Crystal; Space group; Case; expt.; Functional; Remark; Result
IrLa₃Ca; C2; -; -; r2SCAN; -; average volume per atom 34.9 Å3/atom
In₂CdS₄; I4̄2m; -; In2CdS4 (Fd-3m): volume = 22.48 Å³/atom (diffraction); r2SCAN; -; average volume per atom 26.0 Å3/atom
SrBa₃Ge₂; Ibam; -; -; HSE06+SOC; -; "intrinsic Seebeck coefficient at 300 K -198 μV K⁻¹; intrinsic Seebeck coefficient at 600 K -93 μV K⁻¹; intrinsic Seebeck coefficient at 900 K -47 μV K⁻¹"
IrRhMg₄Si₂; P6̄m2; -; -; r2SCAN; -; "free-carrier plasma energy without interband screening 5.18 eV; minimum unscreened plasma energy over polarizations 0.92 eV; lowest-energy plasmon 16.99 eV; solar absorptance of an opaque sample 46 %; width of the photon-energy range with hyperbolic dispersion 0.41 eV"
C16H24B2P2; P-1; at 2 GPa; -; r2SCAN+D3(BJ); -; "longest P bond length in the first coordination shell 1.885 angstrom; ΔV/V -10.90 %"
Np₃NiK₂O₁₂; C2/m; -; -; HSE06; -; calculated bandgap 2.72 eV
C16H20CoMo6N6O22; P-1; -; -; r2SCAN+rVV10; -; "energy above the convex hull 151 meV/atom; cohesive energy (E_coh) 5.14 eV atom⁻¹; crystal density 2.94 g/cm3"
Pt₅Ni; P6̄2m; -; -; r2SCAN; -; "R(450 nm) 62 %; R(550 nm) 68 %; R(633 nm) 71 %; R(650 nm) 72 %"
Ga₉Ru₅Sm₂; I4/mmm; -; -; r2SCAN; -; "Re ε_r at 633 nm wavelength 5.8; imaginary part of the dielectric function at 633 nm 19"
AlZnAgTi; Pmmm; -; -; MS-B86bl; -; "average DOS within approximately ±0.2 eV of the Fermi level 0.651 states/eV per atom; average v_F 4.099 10⁵ m/s"
Pt₃TaY₂Si₄; P4̄m2; -; -; r2SCAN; -; "Re ε_r at 633 nm wavelength 0.62; imaginary part of the dielectric function at 633 nm 22"
PtCaBa₂; Pnna; -; -; r2SCAN; -; "n(Ba 5p) per atom summed over filled states 6.0; barycentre of the filled part of the Ba 5p band referenced to the Fermi energy -14.38 eV; n(Pt 5d) per atom summed over filled states 9.5; barycentre of the filled part of the Pt 5d band referenced to the Fermi energy -3.16 eV"
Ga₃SeS₂; Cm; 2D sheet, 2-layer; -; r2SCAN; doubtful; surface electron affinity χ 3.52 eV
SnGa₃Rh₄La₂; P4̄m2; -; -; r2SCAN; -; "width of the photon-energy range with hyperbolic dispersion 0.00 eV; average interband contribution to Im(ε) in the 800–2500 nm range 41"
C₄H₁₀ClN; Pnma; -; -; HSE06; -; calculated bandgap 6.61 eV
MnMg₃O₄; Cmmm; -; -; r2SCAN+U; -; VB1–VB2 splitting in the spin channel of the VBM 0.22 eV
olivine-type Mg₂SiS₄; -; (121) surface, top layer S, then 2 S, from the bulk band edges; -; HSE06; -; E_vac − E_VBM 7.26 eV
HgMgSe₂; R3m; hole-type charge carriers; -; HSE06+SOC; -; maximum power factor per unit relaxation time (PF/τ) for Seebeck magnitudes ≥ 100 μV/K at 300 K 5.9 ×10¹⁰ W/(m K² s)
CuCsPTeSe₂; P2₁/c; -; -; HSE06; -; calculated bandgap 2.34 eV
Hf₃PdO₈; P2; -; -; PBEsol; -; total magnetic moment per atom 0.00 Bohr magnetons per atom
BaSe₃; P4̄2₁m; -; -; HSE06+SOC; -; "σ_aa/τ at zero doping and T = 900 K 0.00012 ×10¹⁸ per Ω m s; intrinsic c-axis conductivity per unit relaxation time (σ_c/τ) at T = 900 K 6.6e-05 ×10¹⁸ per Ω m s"
Ni3RuPt; P-1; -; -; r2SCAN; -; "n(Ni 3d) per atom summed over filled states 8.7; barycentre of the filled part of the Ni 3d band referenced to the Fermi energy -2.13 eV; n(Ru 4d) per atom summed over filled states 7.3; barycentre of the filled part of the Ru 4d band referenced to the Fermi energy -3.05 eV; n(Pt 5d) per atom summed over filled states 9.0; barycentre of the filled part of the Pt 5d band referenced to the Fermi energy -4.04 eV"
Al₅In₂P₃As₄; R3m; -; -; PBEsol; -; bulk elastic modulus 72 GPa
PdRb₂F₃Br; Amm2; -; -; r2SCAN; -; average volume per atom 22.6 Å3/atom